DFT results

At the r²SCAN+rVV10 shifted to the HSE06 gap level, K2AuTaS4 (potassium gold tantalum sulfide) in Fddd shows a refractive index along the a axis at 589 nm of 2.48, a refractive index along the b axis at 589 nm of 2.33 and a n (E ∥ c, λ = 589 nm) of 2.27.
According to r2SCAN meta-GGA, the La-Cu-Au compound LaCu5Au7 in Imm2 has a number of electrons in occupied 5d states per Au atom of 9.7 and an occupied Au 5d band center relative to the Fermi level of -4.69 eV.
According to r2SCAN meta-GGA, the Ba-Ni-Au compound Ba8Ni2Au in C2/m has an elastic shear modulus of 6.0 GPa, a tensile modulus of 15.8 GPa, a Poisson's ratio of 0.31, a mass per unit volume of 4.39 g/cm^3, a bulk modulus of elasticity of 13.1 GPa and a universal anisotropy of 1.4.
According to r2SCAN meta-GGA, the Ca-Zn-Ga compound Ca6ZnGa3 in P21/m has a ΔEf of -0.3 eV per atom.
At the r²SCAN+U level, Bi2Co2O7 in Fd-3m shows a Bi atomic magnetic moment μ(Bi) of 0.07 μ_B and a Co atomic magnetic moment μ(Co) of 0.19 μ_B.
At the r2SCAN meta-GGA level, the Sr-Mg-Cu compound SrMg6Cu6 in Immm shows a calculated Eg of 0.0 eV.
At the r²SCAN+rVV10 level, CaMgSn2Te4 (calcium magnesium tin telluride) in P4mm shows a K0 of 44 GPa.
According to r2SCAN meta-GGA, Ni–Zr–Si amorphous alloy (54 at.% Ni, 19 at.% Zr and 27 at.% Si) (remark: a learned potential made the glass) has a dens. of 7.15 g/cm^3.
At the r2SCAN meta-GGA level, a neutral Sn monovacancy (V_Sn) (next to 3 Ge and 1 Si) in SnGe2Si5 in P3m1 (48 atoms/cell) shows a D(E) averaged from about 0.4 eV below to about 0.4 eV above EF of 0.134 states/eV per atom.
According to DD-RSH-CAM, substitutional La on the Hg site (La_Hg) in HgZnTe2 (mercury zinc telluride) in P-4m2 has a charge-state transition level (+/0) referenced to the VBM of 1.26 eV and a charge-state transition level (+/0) under the CBM of 0.00 eV.
At the HSE06 hybrid DFT level, GaPSe2S2 in P222 shows a calculated Eg of 2.6 eV.
According to r²SCAN+rVV10, for the best-conducting or the mean polarisation, Y4BiMgSe4 in I4/m (remark: above a zero of ε1 at 2.03 eV that is too damped to count) has a lowest plasmon energy for the electric field along the most conductive direction or averaged over directions of 14.76 eV.
At the r²SCAN with HSE06 band edges level, B6O (boron suboxide) in R-3m shows a p-type doping limit above the VBM of -1.33 eV and an n-type pinning energy below the conduction band minimum of -1.21 eV.
At the r²SCAN+rVV10 level, NaNpSe2 (sodium neptunium selenide) in R-3m (remark: One compound that might be among its lowest competing phases, Np2Se3 (from the Materials Project, space group I-42d, with 40 atoms in its primitive cell), went uncalculated, so the energy above the hull may be too low) shows an E_hull of 0.0 meV/atom.
According to HISS, a neutral Mo interstitial in MoO2Cl2 in Cc (30-atom cell) (remark: doubtful: the result may have an error that comes from the set-up or the analysis) has a largest atomic spin magnetic moment of 2.036 μ_B.
According to r2SCAN meta-GGA, Cr3Se2S2 in C2/m has a D(EF) of 0.20 per eV per atom.
At the r2SCAN meta-GGA level, an atomically thin sheet of HfZrS2Te2 shows an a of 3.852 Å, a cell length b of 6.630 Å and a height difference Δz between the highest and lowest atoms of 3.643 Å.
According to HSE06 hybrid DFT, quadruple perovskite GdCu3Fe4O12 has a calculated lowest direct bandgap of 2.09 eV.
According to r²SCAN+rVV10, a-Ge–As–Se (32 at.% Ge, 33 at.% As and 35 at.% Se) (remark: a learned potential made the glass) has a mass density ρm of 4.713 g/cm^3, a tensile modulus of 28.923 GPa, an average coordination number of 2.957, a mean bond distance of 2.456 Å and a formation energy E_f of -0.039 eV per atom.
According to r2SCAN meta-GGA, a (021)-oriented surface of BiReO4 (bismuth rhenium oxide) in Cmcm has a surface energy γ of 1.0 J m-2.
According to r2SCAN meta-GGA, the Y-Ag-Al compound YAg6Al2 in P4/mmm has a R(450 nm) of 57 %, a R(550 nm) of 70 %, a R(633 nm) of 75 % and a R(650 nm) of 76 %.
According to r2SCAN meta-GGA, ZnH4C4O4 (zinc succinate) in C2 has a B/G of 2.07, a longitudinal sound velocity of 4.07 km s⁻¹, a shear sound velocity of 2.20 km s⁻¹, a mean acoustic wave velocity of 2.46 km s⁻¹, a T_Debye of 334 K and a lower limit of lattice thermal conductivity of 0.98 W/mK.
At the r²SCAN+rVV10 level, La3AlVSe7 (lanthanum aluminum vanadium selenide) in P63 shows an average on-site IFC (La) of 107 N/m, an average on-site IFC (Al) of 181 N/m, an average on-site IFC (V) of 116 N/m and an average on-site IFC (Se) of 107 N/m.
According to M06-SX, substitutional P on the Se site (P_Se) (site 3 of 4) in Ga8Te3Se4S in P1 (substitution level 1/8) (remark: doubtful) has a total magnetic moment per cell of 0.500 μ_B and a largest atomic spin magnetic moment of 0.089 μ_B.